Formula  Symmetry  Case  Functional  Atomic volume [Å^3/atom]  measured
U2PtAl3  P63/mmc  -  r2SCAN  18.6  -
LaBiO3  R3c  -  r2SCAN  17.1  -
CrCu3  Pmmn  -1% biaxial strain in the (001) plane  PBEsol  12.0  -
LiBa4B3N6  Im-3m  -  PET-OMat-S+D3(BJ) (machine-learned potential)  17.3  -
stannite BeCu2SnSe4  I-42m  -  PET-OMat-S (machine-learned potential)  22.0  -
MnCdTe2  P-4m2  -  B1WC  32.5  -
AgSn2BrCl4  C2/m  -  r2SCAN+rVV10  24.8  -
Ti6Mo2Cu3Ni  I4mm  -  PBEsol  14.3  -
CdIn2S4  R3m  -  rev-vdW-DF2  24.7  CdIn2S4 (Fd-3m): volume = 22.48 Å³/atom (diffraction)
MgCdTe2  P4/mmm  -  HSE06  27.2  -
tetragonal BaWO4  -  -  HSE06  17.0  -
MoAu3P2  P21  -  r2SCAN+rVV10  16.3  -